Calculated properties

- CaO (P63/mmc): r²SCAN (remark: without LO-TO splitting) highest Γ-point phonon frequency 535 cm⁻¹; vs observed: CaO (Fm-3m): highest zone-centre phonon 295 cm⁻¹ (infrared dielectric response)
- Fm-3m CaF2(111) deposited on C2/c BiO2(111): r2SCAN+rVV10 work of interfacial separation 1.10 J/m^2, minimum atom–atom distance between film and substrate 2.30 angstrom, interfacial dipole -0.820 eV
- CaPbSiO5 (C2/c): r²SCAN energy above the hull (EAH) 25 meV per atom, cohesive energy of the solid 5.36 eV atom⁻¹, ρ_calc 5.67 g cm⁻³, DFT+SOC formation energy -2.352 eV atom⁻¹
- Sr0.5Ca0.5TiO3/Ba0.5Pb0.5Zr0.25Ti0.75O3 heterostructure (substrate: GdScO3(001)): a dielectric-dependent hybrid with spin–orbit coupling valence band offset (first layer relative to the second layer) -0.635 eV, computed band gap of the first layer 3.61 eV, computed band gap of the second layer 2.67 eV
- Na3In2(PO4)3 (C2/c): HSE computed min. direct gap 5.41 eV, computed band gap in the presence of spin-orbit coupling 5.37 eV
- Bi24V2O41 (P222): GGA-PBEsol largest squared coupling factor of the thickness-shear mode 2.9 %, largest transverse piezoelectric stress coefficient e31,f of a film clamped in plane 0.77 C/m², (e31,f²/ε)_max 1.6 GPa
- NbRuRhSn (I-4m2): r²SCAN R at λ = 450 nm 57 %, R at λ = 550 nm 55 %, R at λ = 633 nm 55 %, R at λ = 650 nm 54 %
- C10H13NO3 (P-1): r2SCAN+rVV10 shifted to the HSE06 gap photon energy hν at the 1 per micron onset of direct absorption 3.36 eV, computed absorption edge offset above Eg 0.09 eV, photon energy hν at the 10 per micron onset of direct absorption 3.43 eV, α at 589 nm (direct transitions only) 0.00 per μm, η_max of an ideal 0.5 μm thick solar cell (direct transitions only) 1.8 %
- CoWP2 (P63/mmc), (11-20) facet, 8.2 Å thick: PBEsol+DMFT max. long-lived d moment (PM state) 0.132 Bohr magnetons, max. d-shell μ_inst 1.363 Bohr magnetons, QP mass enhancement 1.122
- F-43m AlP(110) on Fm-3m ScN(100): r2SCAN+rVV10 work of interfacial separation 0.77 J/m^2, minimum atom–atom distance between film and substrate 1.97 angstrom, interfacial dipole 1.99 eV
- Mn4CoPdNi2 (Cmmm), at a pressure of 10 GPa: PBEsol+DMFT max. long-lived d moment (PM state) 1.230 Bohr magnetons, max. d-shell μ_inst 2.372 Bohr magnetons, QP mass enhancement 2.260
- SrAg2SiS3Se (P1): GGA-PBEsol E_form -0.85 eV atom⁻¹
- Y2Mo3O12 (P-421m), Mo-site Nb, at (0.21, 0.71, 0.64) on a 4e lattice site: r2SCAN with HSE06 band edges no. of unpaired electrons for defect charge +2 1, no. of unpaired electrons for defect charge +1 0.00, no. of unpaired electrons for defect charge 0 1, no. of unpaired electrons for defect charge -1 0.00
- P63/mmc WS2(0001) deposited on P-4m2 InGaAs2(112) [zincblende (110)]: r2SCAN+rVV10 work of interfacial separation 0.243 J/m^2, minimum atom–atom distance between film and substrate 3.26 angstrom, interfacial dipole 0.0331 eV
- Mn2Sn3O8 (C2/m), (31-1) facet, top layer O, then SnO2, from the bulk band edges: r2SCAN+U surface IP 5.90 eV
- Cr4Ti5GeO18 (P-1): derived from displacements and Berry phases for the dielectric response (r2SCAN+U) lowest polar phonon frequency 139 cm⁻¹
- Zr4CuZn (P4/mmm): HSE (remark: without LO-TO splitting) highest Γ-point phonon frequency 208 cm⁻¹
- K(IF5)2(HF2) (I4/mcm): r²SCAN splitting of the top two valence bands 0.00 eV
- Ba2TaNbO6 (P4/mmm), (1+1) SL: DFT-LDA computed Eg 0.00 eV
- ZnInGaSe3S (P1), at 600 K: r2SCAN+rVV10 ω at 50% κph accumulation 36 cm⁻¹, ω at 90% κph accumulation 64 cm⁻¹
- ZrSnTe (P4/nmm), electron carriers: HSE06 with spin–orbit coupling maximum S²σ/τ at 300 K 36 ×10¹⁰ W/(m K² s)
- Rb2CdZn2Se4 (C2/m): r2SCAN+rVV10 energy above the hull (EAH) 18 meV per atom, cohesive energy of the solid 2.94 eV atom⁻¹, ρ_calc 5.04 g cm⁻³
- Mo6Co7 (R-3m), uniaxial ε_[0001] = +2.4%, ε⊥ = 0: r²SCAN D(E) averaged from about 0.4 eV below to about 0.4 eV above EF 1.102 states/eV per atom, spin polarization P close to the Fermi level -22.78 %, max. atomic spin moment ms 1.859 Bohr magnetons, E_strained − E_unstrained 7.996 meV per atom, uniaxial normal stress (compression negative) 8.415 GPa
- HoIn3 (Pm-3m): r²SCAN R at λ = 450 nm 71 %, R at λ = 550 nm 74 %, R at λ = 633 nm 70 %, R at λ = 650 nm 70 %
- Zr3Nb3Ir2 (Pmm2): PBEsol+DMFT computed Eg 0.00 eV
- VNbMo6 (P4/mmm): GGA-PBEsol volume per atom 15.3 Å^3/atom
- amorphous 60.5La2O3-24.6SiO2-10.5Ta2O5-4.4Al2O3 (mol%): r2SCAN+rVV10 (remark: a learned potential made the glass) volumetric mass density 6.168 g cm⁻³, Young's modulus (Y) 80.749 GPa, mean coordination of the cations 6.457, avg. bond length 2.352 angstrom, ΔEf -3.563 eV atom⁻¹
- C8H20BiCuI5N (P-1): r2SCAN with spin–orbit coupling SOC-induced valence-band spin splitting 0.00 meV, valence-band spin-splitting coefficient α 0.00 eV Å, conduction band spin-splitting energy 0.00 meV, spin-splitting coefficient αCB 0.00 eV Å
- K2Ba(SO4)2 (R-3m): r2SCAN with spin–orbit coupling SOC-induced valence-band spin splitting 0.00 meV, valence-band spin-splitting coefficient α 0.00 eV Å, conduction band spin-splitting energy 0.00 meV, spin-splitting coefficient αCB 0.00 eV Å
- LiTlCl4 (C2/m): r2SCAN+rVV10 mh* (DOS) 8.4 m_e, NV (300 K) 6.1e+20 cm⁻³, splitting of the top two valence bands 0.02 eV
- LaMgPt2Al2 (P-3m1): r²SCAN total DOS at the Fermi energy calculated with SOC 0.54 per eV per atom, cohesive energy per atom with spin-orbit coupling (SOC) 4.86 eV atom⁻¹
- La4N2BrCl (P-6m2): r²SCAN PDOS(EF) of lanthanum 5d orbitals per eV per atom of La 0.32, PDOS(EF) of lanthanum 4f orbitals per eV per atom of La 0.058, PDOS(EF) of nitrogen 2p orbitals per eV per atom of N 0.024, PDOS(EF) of bromine 4p orbitals per eV per atom of Br 0.005, PDOS(EF) of chlorine 3p orbitals per eV per atom of Cl 0.010